Computed values

According to r2SCAN, W<sub>3</sub>Mn<sub>3</sub>B<sub>4</sub> (No. 38) (remark: metallic, and in good metals electrons carry most of the heat) has a bulk over shear modulus of 1.40, a longitudinal sound speed of 6.59 km/s, a transverse sound speed of 3.99 km/s, a mean sound speed of 4.41 km/s, a Debye temperature of 604 K and a minimum lattice thermal conductivity of 1.7 W/(m K).

At the r2SCAN level, Zr<sub>2</sub>Fe<sub>3</sub>Co (No. 166) shows a field gradient Vzz (Co) of -4.21 ×10²¹ V/m², a field gradient's asymmetry (Co) of 0.00, a quadrupole coupling size (Co) of 42.8 MHz and a highest NQR line (Co) of 9.16 MHz.

According to r2SCAN, the (021) facet of CuGa<sub>2</sub>O<sub>2</sub>(AsO<sub>4</sub>) (No. 15) has a surface energy of 0.56 J/m2.

At the r2SCAN level, V2Ni3Si (R-3m) shows a states at the Fermi level per eV per atom of its element (V 3d) of 1.40, a states at the Fermi level per eV per atom of its element (Ni 3d) of 0.71 and a states at the Fermi level per eV per atom of its element (Si 3p) of 0.19.

At the r²SCAN+rVV10 level, Bi2TeSeBr2 (P3m1) shows a distance to the next valence band of 0.32 eV.

At the HSE06+SOC level, conduction electrons in CaLa<sub>2</sub>Ta<sub>2</sub>N<sub>6</sub> (No. 139) shows a highest power factor over relaxation time (with a coefficient of at least 100 microvolt per K, 300 K) of 6.3 ×10¹⁰ W/(m K² s).

According to r²SCAN+rVV10, Sr<sub>2</sub>SnSbP (No. 11) has an elastic constant (C11) of 50.3 GPa, an elastic constant (C12) of 19.0 GPa, an elastic constant (C13) of 26.6 GPa, an elastic constant (C22) of 73.0 GPa, an elastic constant (C23) of 29.7 GPa and an elastic constant (C33) of 58.8 GPa.

According to strained cells' levels (r²SCAN, without spin-orbit coupling), AgTe<sub>7</sub> (No. 5) (temperature: 600, bands: hse06, carriers: electrons, doping: 19) has an electrons' deformation potential of 2.0 eV.

According to r2SCAN, CoRh<sub>2</sub>Te<sub>2</sub> (No. 72) has an electrons per atom (filled shells, Te 5p) of 4.0 and a band centre from the Fermi level (filled shells, Te 5p) of -4.90 eV.

According to r2SCAN, BaZn<sub>2</sub>Al<sub>3</sub> (No. 191) has a reflectance (450 nm) of 68 %, a reflectance (550 nm) of 68 %, a reflectance (633 nm) of 66 % and a reflectance (650 nm) of 66 %.

At the r²SCAN+rVV10 with HSE06 band edges level, Si at an interstitial site (Si<sub>i</sub>) in h-boron nitride (No. 194) shows a transition level above valence band (-1/-2) of 4.81 eV and a transition level below conduction band (-1/-2) of 0.71 eV.

According to r²SCAN+rVV10, amorphous Al36Na31Si17Zr16 oxide (remark: a learned potential made the glass) has a harmonic heat capacity (500 K) of 0.867 J/(g K) and a harmonic heat capacity (600 K) of 0.905 J/(g K).

According to r2SCAN, TmPd6Si4 (P-6m2) has a density of 9.15 g/cm³, an energy above competing phases of 11 meV/atom and a states at Fermi level of 0.35 per eV per atom.

According to r2SCAN, BaPdTeO<sub>6</sub> (No. 149) has a highest phonon frequency of 680 cm-1, a highest longitudinal phonon frequency at gamma of 678 cm-1, a mean phonon frequency of 372 cm-1, a Debye temperature of the mean phonon frequency of 713 K, a widest phonon gap of 137 cm-1 and a zero point energy of 69.1 meV/atom.

According to r2SCAN, TiPN<sub>3</sub> (No. 2) has an energy above hull of 109 meV/atom, a cohesive energy of 5.47 eV/atom and a density of 4.09 g/cm³.

According to HSE06, AgAlTe2 (Pmn21) has a calculated band gap of 0.68 eV. As measured, AgAlTe2 (I-42d) has a band gap of 2.3 eV.

At the r2SCAN level, Y<sub>3</sub>Fe<sub>2</sub>Sn<sub>4</sub> (No. 2) shows an elastic constant (C24) of 5.7 GPa, an elastic constant (C25) of 5.1 GPa, an elastic constant (C26) of -0.2 GPa, an elastic constant (C34) of -14.2 GPa, an elastic constant (C35) of -5.3 GPa and an elastic constant (C36) of 1.4 GPa.

At the r²SCAN shifted to the HSE06 gap level, K3AcU2O9 (P-3m1) shows a refractive index at long wavelengths of 1.95, an electronic permittivity of 3.79, a refractive index at 589 nm of 2.00, a birefringence at long wavelengths of 0.004, a birefringence at 589 nm of 0.004 and a Abbe number of 25.

At the EV93 level, WIr4 (I4/m) (on the lattice of WPt4) shows a density of states within about 0.2 eV of the Fermi level of 0.888 states/eV per atom.

At the isotropic Eliashberg theory in r²SCAN level, Y3As2Se (Immm) shows a superconducting temperature by isotropic Eliashberg theory in r2SCAN of 0.0 K.

According to r²SCAN+rVV10, KNpGeBr<sub>6</sub> (No. 163) has a distance to the next valence band of its spin of 0.00 eV and a distance to the valence top of the other spin of 1.34 eV.

At the MACE-MPA-0 (machine-learned potential) level, Zn<sub>2</sub>SnSiAs<sub>2</sub>P<sub>2</sub> (No. 1) shows a formation energy of -0.23 eV/atom.

At the HSE06 level, MgSb<sub>4</sub>O<sub>9</sub> (No. 13) shows a calculated band gap of 3.56 eV.

At the r2SCAN level, Ta<sub>2</sub>Nb<sub>5</sub>Au (No. 139) shows a reflectance (450 nm) of 53 %, a reflectance (550 nm) of 63 %, a reflectance (633 nm) of 67 % and a reflectance (650 nm) of 67 %.

At the PBEsol level, a neutral Sc-on-Te antisite (next to 3 Cu and 2 Sc) in CsSc3Cu2Te6 (C2/m) (36-atom cell) (remark: doubtful: the moment doesn't fit the electron count, so bands are partly filled on this k-mesh) shows a net spin moment of the cell of 1.257 μB and a largest spin moment on one atom of 0.540 μB.

According to r²SCAN+rVV10, Bi2Zn2Mn3In4Te8 (Pmm2) has a formation energy of -0.37 eV/atom.

According to r2SCAN, CsAcMo2O8 (P-3m1) has a mean phonon frequency (Cs) of 47 cm-1, a mean phonon frequency (Ac) of 96 cm-1, a mean phonon frequency (Mo) of 294 cm-1 and a mean phonon frequency (O) of 396 cm-1.

At the PET-OMat-S (machine-learned potential) level, Cu3Au-type NbIr<sub>3</sub> shows a volume of 15.2 Å³/atom. Experiment gives it a volume of 14.75 Å³/atom (diffraction).

At the r2SCAN level, Mg<sub>2</sub>NiCu<sub>4</sub>Zn (No. 123) shows a resistivity times mean free path along worst axis of 9.19 ×10⁻¹⁶ Ω m².

At the PBEsol level, B<sub>3</sub>GaSb<sub>4</sub> (No. 156) (remark: without LO-TO splitting) shows a highest zone-center phonon of 584 cm-1.

According to HSE06, lanthanum pentaphosphide (No. 11) has an electronic permittivity of 10.1, a refractive index of 3.18, a birefringence of 0.242, a reflectance below the gap of 0.272 and an electronic polarisability of 23.9 Å³ per formula unit.

At the r2SCAN level, Ti<sub>3</sub>SnN<sub>2</sub> (No. 194) shows a bulk modulus of 182 GPa.